DFT results

compound, space group, case, functional, remark, result, experiment
α-quartz SiO2, -, nearest-neighbor H_i–B_Si pair, hybrid DFT (HSE06), shallow levels aren't counted, highest stable charge state q_max 1 e, -
NiTa2O6, P42/mnm, -, r2SCAN+U, -, Ni-projected ⟨ωph⟩ 210 1/cm; Ta-projected ⟨ωph⟩ 166 1/cm; O-projected ⟨ωph⟩ 460 1/cm, -
C12H20Ge2O2, P21/c, -, r2SCAN+rVV10, -, energy above the convex hull 193 meV/atom; cohesive energy of the solid 4.40 eV per atom; calculated density 1.57 g cm⁻³, -
BaSb2O6, P-31m, -, DFT (r2SCAN), -, vibrational free energy at 50 K 68 meV/atom; vibrational free energy at 100 K 66 meV/atom; vibrational free energy at 200 K 56 meV/atom; vibrational free energy at 298 K 38 meV/atom; vibrational free energy at 600 K -51 meV/atom; vibrational free energy at 1000 K -224 meV/atom, -
rhombohedral Pd4Cu3, R-3m, -, DFT (r2SCAN), -, mean net atomic charge of Pd from Bader analysis -0.16 e; mean net atomic charge of Cu from Bader analysis 0.22 e, -
monoclinic NaUI4, C2/m, -, r2SCAN+rVV10, -, magnetization 0.14 T, -
orthorhombic MnNpO4, Cmmm, -, r2SCAN+U, -, heat of formation -2.8 eV per atom, -
orthorhombic GdRuO4, Pca2_1, -, DFT (r2SCAN), -, maximum altermagnetic splitting ΔE_max 0.12 eV; mean altermagnetic spin-splitting energy ⟨ΔE⟩ 0.020 eV; E(lowest non-altermagnetic order) − E(lowest altermagnetic order) 2.9 meV per magnetic atom, -
monoclinic Cu2Al2Se3S, C2, -, r2SCAN + spin-orbit coupling, -, thermopower of the undoped material at 900 K assuming DOS-proportional scattering -915 μV K⁻¹, -
tetragonal YTi2Co3, P4/mmm, -, DFT (r2SCAN), -, density of states at the Fermi energy 0.35 per eV per atom, -
In4SiO8, C2/m, at 4 GPa, DFT (PBEsol), -, conduction-band effective mass 0.22 m_e, -
trigonal CsCrTe2O8, P-3, -, DFT (r2SCAN), -, ab-plane hole mass 11 m_e, -
orthorhombic ScAuGa2, Cmcm, -, DFT (r2SCAN), -, absolute value of eQV_zz/h at the gallium nucleus 8.76 MHz; highest pure quadrupole resonance frequency of gallium 4.50 MHz, -
telluronevskite (Bi3TeSe2), -, (0001) surface, r2SCAN+rVV10, -, vacuum work function 4.5 eV, -
SrCuZn2, R3m, -, DFT (r2SCAN), -, L* value 84; a* value -4; b* (CIELAB color) 6; CIELAB chroma C* 8, -
BaAg2TiF8, P2/m, +1.5% biaxial strain in the (100) plane, PBEsol+U, -, E(ε) − E(0) 1.961 meV/atom; mean in-plane stress σ∥ (positive = tensile) 1.337 GPa, -
C16H12BrMnN2O3S, P-1, -, r2SCAN + spin-orbit coupling, -, VB spin splitting 0.00 meV; spin-splitting parameter α of the valence band 0.00 eV Å; spin-splitting energy ΔE (CB) 0.00 meV; conduction band spin splitting parameter αc 0.00 eV Å, -
rhombohedral Ag3BO3, R-3c, v_B, r2SCAN with HSE06 band edges, -, N_unpaired (q = +2) 1; N_unpaired (q = +1) 2; N_unpaired (q = 0) 1; N_unpaired (q = -1) 0.00; N_unpaired (q = -2) 1; N_unpaired (q = -3) 0.00, -
monoclinic Ba2AgUO6, C2/m, -, DFT (r2SCAN), -, hole effective mass along the b axis 0.73 m_e; hole effective mass mh* at 2° from [001] 3.6 m_e, -
triclinic C11H12N2O9, P-1, -, r2SCAN+rVV10, -, energy above the convex hull 414 meV/atom; cohesive energy of the solid 4.72 eV per atom; calculated density 1.74 g cm⁻³, -
orthorhombic Sm(OH)2Cl, Pnma, -, DFT (r2SCAN), -, "rms displacement of Sm along the a axis at 298 K 0.099 Å; RMS atomic displacement (Sm, b axis, 298 K) 0.067 Å; √⟨u_c²⟩ of Sm at 298 K 0.081 Å; rms displacement of O along the a axis at 298 K 0.097 Å; RMS atomic displacement (O, b axis, 298 K) 0.091 Å; √⟨u_c²⟩ of O at 298 K 0.091 Å", -
monoclinic SmTaO4, P2/c, electrons in the conduction band, r2SCAN + spin-orbit coupling, -, highest power factor normalised by the relaxation time at room temperature 10 ×10¹⁰ W/(m K² s); highest power factor normalised by the relaxation time at 600 K 22 ×10¹⁰ W/(m K² s); highest power factor normalised by the relaxation time at 900 K 28 ×10¹⁰ W/(m K² s), -
hexagonal CaLaPt4Sn2, P-6m2, "Pb_Sn, 1 out of 8", HISS, -, mean density of states in a window of roughly ±0.4 eV centred on EF 0.398 states/eV per atom, -
monoclinic Fe2V2O7, C2/m, -, r2SCAN+U, -, elastic stiffness C44 35.2 GPa; elastic stiffness C55 46.3 GPa; elastic stiffness C66 40.5 GPa; elastic stiffness C15 6.6 GPa; elastic stiffness C25 10.2 GPa; elastic stiffness C35 -7.9 GPa, -
α-Si3N4, -, Mg_i, r2SCAN with HSE06 band edges, further charges may be stable, ZPL for capture of a valence-band hole (initial charge state 0) 4.65 eV, -
tetragonal RbMnSb, P4/nmm, absolute temperature 300 K, r2SCAN+rVV10, -, third-order anharmonic force in classically sampled thermal configurations as a percent of the harmonic force 24; percentage contribution of four-phonon processes to the scattering of heat-carrying phonons 10; wave-like tunneling share of κL in percent 2, -
LaPd2AsP, P4/nmm, -, DFT (r2SCAN), -, wavelength of the dip in R(λ) 630 nm; dip reflectance 40 %, -
cubic Sr4Bi6O19, I23, -, DFT (r2SCAN), -, maximum polar LO phonon wavenumber 653 1/cm, -
K2SrGeCl6, R3, -, r2SCAN+rVV10, -, conduction-band effective mass 1.60 m_e, -
Al5N2P2As, R3m, -3% uniaxial strain along [1-100], DFT (PBEsol), -, lowest zone-centre optic mode frequency (negative when imaginary) 46.53 1/cm, -
tetragonal W8Co, I4/mmm, same cell size and shape as V8Co, PBEsol+DMFT, -, largest local d moment surviving at long times in the paramagnet 0.501 μB; largest instantaneous d-shell moment m_inst 1.495 μB; effective mass enhancement 1.270, -
wolframite-type InTaO4, -, "biaxial ε∥ = -1%, (010) plane", DFT (r2SCAN), -, cell length a 4.800 Å; cell parameter along the b axis 5.873 Å; lattice constant c 5.127 Å; calculated density 8.269 g cm⁻³; ⟨dNN⟩ 1.962 Å; minimum first-shell coordination distance d_min of In 2.125 Å, "InTaO4 (wolframite, P2/c): a = 4.826, b = 5.775, c = 5.155 Å (powder XRD, on the paper's own axes)"